DFT results

Crystal; Symmetry; System; Method; Remark; Result; experiment
ZnB2O4; C2, #5; wavelength: 532; crystal optics for second-harmonic generation (r²SCAN+D4's bands, shifted to HSE06's gap); -; "SHG walk-off angle (best PM direction, 532 nm fundamental) 3.4 °; double refraction for 532 nm light 0.106; shortest phase-matching SHG output wavelength 211 nm"; -
RbLaS2; R-3m, #166; cell parameters taken from KLaS2; PBEsol; -; electron effective mass 0.60 m_e; -
LuSe3; Cmcm, #63; -; PBE; -; net magnetic moment μ 0.00 Bohr magnetons per atom; -
Cs6AuSbPo; P-6, #174; -; r²SCAN+rVV10; -; "mass density 4.77 g/cm^3; cohesive energy (E_coh) 2.21 eV atom⁻¹"; -
K2CoH7; P63mc, #186; species: H2; r2SCAN; -; "mean reaction energy for full H2 release 0.62 eV per molecule; theoretical weight loss on complete H2 release 4.89 %"; -
SmSbO4; P21/c; -; HSE06; 4f levels left out; computed bandgap 4.24 eV; -
Pb2WO5; C2/m; -; G0W0 with spin-orbit coupling; -; computed bandgap 4.60 eV; band gap = 3.9 eV (powder, UV/Vis reflectance absorption edge)
Rh2CuAl; P4/mmm, #123; -; LDA; without LO-TO splitting; top zone-centre optical mode 327 1/cm; -
Lu3PbC; Pm-3m; on the lattice of Sc3PbC; PBEsol; -; lowest q = 0 optical phonon frequency ν_opt (minus sign if imaginary) 111.5 1/cm; -
LaPtGe (101) surface; I41md, #109; -; PBE; -; surface energy 1.09 J/m^2; -
NaCu2S2; C2/m; -; r²SCAN+rVV10; -; net magnetic moment μ 0.00 Bohr magnetons per atom; -
Au2S; Pn-3m, #224; biaxially strained by +2% in the (001) plane, cell otherwise fixed; PBEsol; -; computed minimum vertical band gap 1.924 eV; -
GeOsS; Pmn21, #31; -; r2SCAN; -; net magnetic moment μ 0.00 Bohr magnetons per atom; -
WGeC2; P-4m2, #115; -; SCAN; -; atomic volume 12.8 Å^3/atom; -
Cr6Ni16Si7; Fm-3m; -; r2SCAN; -; net magnetic moment μ 0.28 Bohr magnetons per atom; -
Zr6Rh2Cu; I4/mcm, #140; -; r2SCAN; -; formation enthalpy -0.45 eV atom⁻¹; -